Computed values

Calculations on MoW2 (I4/mmm) with GGA-PBEsol yield a min. optical phonon freq. at Γ (imag. as negative) of 149.8 cm⁻¹, a mean linear thermal expansivity at room temperature of 4.613 ppm/K, a CTE perpendicular to c at room temperature of 4.615 ppm/K, a linear thermal expansion coefficient parallel to the c axis at room temperature of 4.608 ppm/K, a Gruneisen gamma at room temperature of 1.699 and a C_p(300 K) of 71.97 J/(mol K).
Calculations on Li2AgAsSe4 (I-42m) with a learned potential, harmonic, on a structure that the potential relaxed and DFT didn't yield an edge ratio ν_high/ν_low of the lowest-lying vibrational band gap predicted by an ML potential (1 for a gapless spectrum) of 1.28, a zero-point energy from a machine-learned potential of 36.0 meV per atom and a vibrational contribution to the entropy at T = 298 K (ML potential) of 284.8 J/(mol K).
With PBEsol+DMFT at 600 K, we obtain for tetragonal spinel CuRh₂O₄ (double counting: following, kelvin: 600) a magnetic-ion character at the poorer band edge in DMFT, set to 0 if gapless or if a wide band determines the gap of 0.0 % and an electronic heat capacity coefficient by DMFT of 20.3 mJ/(mol K²).
Experimentally, Hf (P63/mmc) has a linear thermal expansion coefficient of 5.9 10⁻⁶/K (hcp), a Grüneisen parameter of 0.98, a heat capacity of 6.15 cal/(mol K) (hcp, 298.15 K) and a standard entropy of 44 J/(mol K) (298 K). With GGA-PBEsol, we obtain for hcp Hf (P63/mmc) a min. optical phonon freq. at Γ (imag. as negative) of 79.89 cm⁻¹, a mean linear thermal expansivity at room temperature of 6.447 ppm/K, a Gruneisen gamma at room temperature of 1.152, a C_p(300 K) of 25.18 J/(mol K) and a 298.15 K entropy of 44.96 J/(mol K).
Calculations on tetragonal CdZnS₂ (I4̄2d) with PBEsol, harmonic, at constant volume yield a vibrational heat capacity at 298 K from PBEsol harmonic phonon calculations of 91.2 J/(mol K).
With GGA-PBEsol, we obtain for cubic V₃W (Fm3̄m) a mean linear thermal expansivity at room temperature of 6.828 ppm/K, a Gruneisen gamma at room temperature of 1.608, a C_p(300 K) of 96.24 J/(mol K) and a 298.15 K entropy of 115.56 J/(mol K).
In experiments on BN (P63/mmc) at ambient pressure, the standard entropy is 15 J/(mol K) (298.15 K, evaluated compilation). With PET-OMAD-S (machine-learned potential), we obtain for w-BN (P6₃mc) (under an applied pressure of 16 GPa) a 298.15 K entropy of 6.846 J/(mol K).
Calculations on rhombohedral KCaI₃ (R3̄c) (temperature: 300) with self-consistent phonons (a learned potential corrected by PBEsol, on DFT's structure as the potential relaxed it when warm) yield a S_vib(300 K) from SCPH with a PBEsol-corrected MLIP of 274.5 J/(mol K) and a temperature above which SCPH gives no imaginary phonon modes (PBEsol-corrected potential) of 230 K.